DFT results

We ran HISS on HfVS4 (space group P-3m1) and found that its largest local spin magnetic moment μ_spin is 1.118 μB.
When CoIn2TiO6 (space group R3) (+2.25% (0001) biaxial strain) is calculated with HSE06 hybrid DFT, the largest local spin magnetic moment μ_spin is 2.705 μB.
When copper metasilicate (CuSiO3) (space group Pmma) is calculated with rVV10 (remark: not the ground state), the largest local spin magnetic moment μ_spin is 0.665 μB.
When EuOH (space group R-3m) (-1.5% (0001) biaxial strain) is calculated with r²SCANh, the largest local spin magnetic moment μ_spin is 6.019 μB, the energy relative to the unstrained structure is 4.888 meV atom⁻¹ and the mean in-plane stress (negative in compression) is -3.949 GPa.
We ran r2SCAN meta-GGA on KMnCO3F (space group P-6c2) (remark: not the ground state) and found that its largest local spin magnetic moment μ_spin is 4.369 μB.
When LiLu2RuO6 (space group C2/m) is calculated with TASK, the largest local spin magnetic moment μ_spin is 2.137 μB.
When V2AgO6 (space group P-1) is calculated with B1WC, the largest local spin magnetic moment μ_spin is 0.493 μB.
When InMnGaF6 (space group P312) ((0001) plane strained biaxially by +3%, remaining dimensions unchanged) is calculated with PBEsol+U, the largest local spin magnetic moment μ_spin is 4.691 μB.
We ran r2SCAN meta-GGA on Tl2CrFeF6 (space group I4/mmm) and found that its largest local spin magnetic moment μ_spin is 3.744 μB.
We ran LC-ωPBE on Sr2CoZnO2Se2 (space group P3m1) (-1% uniaxial strain along [11-20]) (remark: not the ground state) and found that its largest local spin magnetic moment μ_spin is 2.571 μB.
When Ba2RuAlO6 (space group Fm-3m) is calculated with rSCAN (remark: not the ground state), the largest local spin magnetic moment μ_spin is 1.905 μB.
We ran SCAN+rVV10 on KCuMnCl6 (space group P312) and found that its largest local spin magnetic moment μ_spin is 3.962 μB.
We ran rVV10+SOC on O (space group P41212) and found that its largest local spin magnetic moment μ_spin is 0.810 μB and its largest absolute orbital contribution to an atom's magnetic moment is 0.001 μB.
When unstrained RbVBr3 (P63/mmc) is measured, the ordered moment is 1.53 μB (for V, neutron diffraction). When RbVBr3 (space group P63/mmc) (+1.5% [1-100] uniaxial strain, lateral dimensions fixed) is calculated with DFT-LDA, the largest local spin magnetic moment μ_spin is 3.105 μB.
When Rb2MnI4 (space group I4/mmm) is calculated with TASK (remark: not the ground state), the largest local spin magnetic moment μ_spin is 4.588 μB.
When melilite-type Be2Nd2SiO7 (100) (3.7-Å-thick slab) is calculated with DFT (PBEsol) (remark: doubtful: the result may have an error that comes from the set-up or the analysis), the largest local spin magnetic moment μ_spin is 2.829 μB.
When Ba2CuP2O8 (001) (space group C2/m) (13.2-Å-thick slab) is calculated with DFT (PBEsol) (remark: not the ground state), the largest local spin magnetic moment μ_spin is 0.616 μB.
We ran MS1 on Cs2VI3F (space group Immm) (+3% [010] uniaxial strain, lateral dimensions fixed) and found that its largest local spin magnetic moment μ_spin is 2.696 μB.
We ran HSE06+D3(BJ) on a two-dimensional structure of Hf3V2S10 (space group C2/m) (N = 2 layers) and found that its largest local spin magnetic moment μ_spin is 1.108 μB.
We ran SCAN+rVV10 on Sr2Cu2Cr2TeS5 (space group Pm) (keeping the Ba2Cu2Cr2TeS5 lattice) and found that its largest local spin magnetic moment μ_spin is 3.106 μB.
When GdAgOSe (space group P4/nmm) is calculated with r2SCAN meta-GGA, the largest local spin magnetic moment μ_spin is 6.753 μB.
Experimentally, unstrained CuV2O6 (triclinic, P-1) has an ordered moment of 0.7 μB (for Cu, 0 K, powder neutron diffraction with NMR extrapolation). When CuV2O6 (space group P-1) (-1% uniaxial strain along [001]) is calculated with HSE06 hybrid DFT, the largest local spin magnetic moment μ_spin is 0.768 μB.
We ran r²SCAN+rVV10 on CrWMn2O8 (space group C2/m) (superlattice with a 2 + 2 repeat) and found that its largest local spin magnetic moment μ_spin is 4.288 μB.
When CaCoF5 (space group C2/m) is calculated with AM05, the largest local spin magnetic moment μ_spin is 3.018 μB.